Calculated properties

According to an estimate of Ce³⁺'s light (r2SCAN+U ΔSCF and a learned potential's force constants), Lu2SCl4 (Pnna) has an estimated ΔE_Stokes(Ce³⁺) of 0.32 eV and an estimated bandwidth of each component of the Ce³⁺ emission doublet at 300 K of 218 meV.
According to an estimate of Ce³⁺'s light (r2SCAN+U ΔSCF and a learned potential's force constants), BaSrO4 (#12) has an estimated ΔE_Stokes(Ce³⁺) of 0.37 eV and an estimated bandwidth of each component of the Ce³⁺ emission doublet at 300 K of 245 meV.
At the an estimate of Ce³⁺'s light (r2SCAN+U ΔSCF and a learned potential's force constants) level, YLu3O6 (#146) shows an estimated ΔE_Stokes(Ce³⁺) of 0.83 eV and an estimated bandwidth of each component of the Ce³⁺ emission doublet at 300 K of 371 meV.
According to an estimate of Ce³⁺'s light (PBEsol ΔSCF and a learned potential's force constants), LaOI (#139) has an estimated ΔE_Stokes(Ce³⁺) of 0.16 eV and an estimated bandwidth of each component of the Ce³⁺ emission doublet at 300 K of 166 meV.